LiWN₂H₃ (space group P-6m2, No. 187) was studied in HSE06 hybrid DFT, where its theoretical band gap equals 2.5 eV.
Within r2SCAN+rVV10, for the best-conducting or the mean polarisation, Li₂HgBi (space group Fm-3m, No. 225) (remark: above a zero of ε1 at 1.29 eV that is too damped to count) is found to have an energy of the lowest plasmon for the best-conducting or the mean polarisation of 10.81 eV.
Pb substituting for Sn (next to 3 Ge and 1 Si) in Si3Ge2Sn (space group P3m1) (25% Pb) was studied in GGA-PBEsol, where its lattice constant a equals 4.038 Å, its lattice constant c equals 19.82 Å, its mean distance from the doped site to its 4 nearest neighbours equals 2.612 Å and its change in volume per atom equals 0.708 %.
Hf2ZrC3 (space group P-3m1) was studied in GGA-PBEsol, where its volume equals 12 Å³ per atom.
GeSiC₂ (space group P-4m2, No. 115) (uniaxially strained by +1% along [001], zero transverse strain) was studied in GFN1-xTB (tight binding), where its electron effective mass equals 0.39 electron masses.
Within r2SCAN+rVV10, La₂ThBe₃Si₃ (space group P6₃/mmc, No. 194) is found to have a density of 5.76 g/cm³, an energy above competing phases of 2 meV/atom, a cohesive energy of 5.19 eV/atom and a states at Fermi level of 0.48 per eV per atom.
YNbC2 (space group Pnma) (no spin) was studied in r2SCAN meta-GGA, where its density equals 6.12 g/cm³, its cohesive energy equals 6.98 eV/atom and its states at Fermi level equals 0.264 per eV per atom.
TiIr3 (space group I4/mmm) was studied in r2SCAN meta-GGA, where its density of states within about 0.2 eV of the Fermi level equals 0.688 states/eV per atom, its mean Fermi velocity equals 4.000 10⁵ m/s, its shear modulus (Hill average) equals 185.8 GPa, its Young's modulus (Hill average) equals 465.6 GPa, its elastic constant C11 equals 485.0 GPa and its elastic constant C12 equals 232.8 GPa.
sulvanite-type Cu₃NbTe₄ (space group P-43m, No. 215) was studied in r2SCANh, where its magnetic moment equals 0.0 μB per atom.
Within r2SCAN meta-GGA, stannite Cu₂HgSnSe₄ (space group I-42m, No. 121) is found to have a formation energy of -0.3 eV per atom.
Within r2SCAN meta-GGA, Zr₂Se₃S (space group R-3m, No. 166) (gap: G0W0, wavelength: 1550, thickness: 500) is found to have a theoretical Kane energy of the transition across the least direct gap of 0.20 eV.
CrVMo₂O₆ (space group R3, No. 146) was studied in r2SCAN+U (remark: the magnetic order is undecided), where its largest atomic moment equals 2.46 μB and its magnetisation equals 0.00 T.
Within GGA-PBEsol, HfPdSi (space group Pnma, No. 62) (remark: without LO-TO splitting) is found to have a highest zone-center phonon of 369 cm⁻¹.
Within r2SCAN meta-GGA, CsKTa2O6 (space group C2/m) is found to have a density of 6.26 g/cm³ and a cohesive energy of 6.31 eV/atom.
Within PET-OMat-S+D3(BJ) (machine-learned potential), antifluorite Rb2Se (space group Fm-3m) (-1.5% biaxial strain in the (001) plane) is found to have an energy relative to the unstrained cell of 1.617 meV/atom and a mean in-plane stress, positive in tension of -0.410 GPa.
FeCrO₃ (space group R3c, No. 161) was studied in PBE+U, where its density equals 5.06 g/cm³. Experimentally, FeCrO3 (R-3c) has a density of 5 g/cm³.
Within r2SCAN+rVV10, TiF₂ (space group Fm-3m, No. 225) is found to have a volume of 11 Å³ per atom. Experimentally, TiF2 (Fm-3m) has a volume of 11.42 Å³/atom (diffraction).
MgBeGeSe₄ (space group I-4, No. 82) (temperature: 300, carriers: holes, doping: 19) was studied in phonons at Γ and the response to a field (r2SCAN+rVV10), where its static permittivity, as AMSET was given it equals 8.3 and its polar phonon's effective energy equals 37 meV.
CuGaSe₂ grown at 700 °C (anion share 1, Cu share 1) with Li at a doping level of 10^19 cm⁻³ was studied in VASP (PBEsol with hybrid band edges), where its acceptor level equals 0.0408 eV, its log10 of the compensating charge per cm³ equals 20.06 and its supersaturation equals -0.545 eV.
GdScBi (space group I4/mmm, No. 139) was studied in GGA-PBE, where its density equals 8.09 g/cm³, its energy above competing phases equals -14 meV/atom, its cohesive energy equals 4.09 eV/atom and its states at Fermi level equals 1.50 per eV per atom.
Ag (+1.5% equibiaxial strain in (001), other strain components zero) was studied in GGA-PBEsol, where its mean Fermi velocity equals 13.98 10⁵ m/s, its Drude plasma energy (mean over directions) equals 9.084 eV, its Drude plasma energy (in the basal plane) equals 9.086 eV, its Drude plasma energy (along c) equals 9.080 eV, its resistivity times mean free path, ρλ (mean over directions) equals 8.480 10⁻¹⁶ Ω m² and its resistivity times mean free path, ρλ (in the basal plane) equals 8.464 10⁻¹⁶ Ω m². Experiment gives unstrained Ag (Fm-3m) a plasma energy of 9.01 eV (Drude fit by eye to infrared optical constants), a plasma energy of 9.1 eV (Drude, interband term separate) and a plasma energy of 9.01 eV.
Au₂PdIn (space group P3m1, No. 156) was studied in GGA-PBEsol, where its lowest optical phonon at the zone centre (negative if imaginary) equals 54.47 cm⁻¹ and its resistivity from phonons at 300 K (along c) equals 11.86 μΩ cm.
Within PET-MAD, on structures that it relaxed and DFT didn't, a (11-21)-oriented surface of YCuIn (space group P-62m, No. 189) (remark: on the YCu side of (11−21), with the saddle 0.39 eV below the gas) is found to have a barrier to splitting gaseous N2 by a learned potential, which relaxed the structures of 0.00 eV.
Within r2SCAN meta-GGA, LiCd₂P₂ (space group I4/mmm, No. 139) is found to have a density of states within about 0.2 eV of the Fermi level of 0.377 states/eV per atom, a Drude plasma energy (mean over directions) of 4.343 eV, a Drude plasma energy (in the basal plane) of 2.277 eV, a Drude plasma energy (along c) of 6.799 eV, a resistivity times mean free path, ρλ (mean over directions) of 17.95 10⁻¹⁶ Ω m² and a resistivity times mean free path, ρλ (in the basal plane) of 64.74 10⁻¹⁶ Ω m².
GaAs doped to 10^17.85 cm⁻³ with germanium, grown at 1000 °C in 10^−3.5 bar of hydrogen with the anion chemical potential a fraction 0 of the way from the anion-poor to the anion-rich limit, and subsequently annealed at 350 °C was studied in HSE (33% exact exchange) defect and phase energies in mass action (remark: in holes, at the solubility limit), where its log10 of the doping limit per cm³ equals 19.82.
BaWN₃ (space group P2₁/c, No. 14) was studied in r2SCAN meta-GGA, where its volume equals 17 Å³ per atom.
Li₅Fe₃N₄ (space group Cmmm, No. 65) was studied in r2SCAN meta-GGA, where its magnetic moment equals 0.0 μB per atom.
Fr2PoI4Br2 (space group I4/mmm) was studied in HSE06 hybrid DFT, where its theoretical band gap equals 2.3 eV.
Within r2SCAN+rVV10, Tl2MgSnSe4 (space group P42/mcm) is found to have a magnetic moment of 0.0 μB per atom.
Within PBE+D3(BJ), AlBiO₃ (space group R-3, No. 148) (-1.2% biaxial strain parallel to (0001)) is found to have an energy relative to the unstrained cell of 2.778 meV/atom and a mean in-plane stress, positive in tension of -2.811 GPa.
Hf₃N₂S (space group R-3m, No. 166) was studied in r2SCAN meta-GGA, where its volume equals 13 Å³ per atom.
RbAlSiS₄ (space group I-4, No. 82) was studied in r2SCAN+rVV10, where its magnetic moment equals 0.0 μB per atom.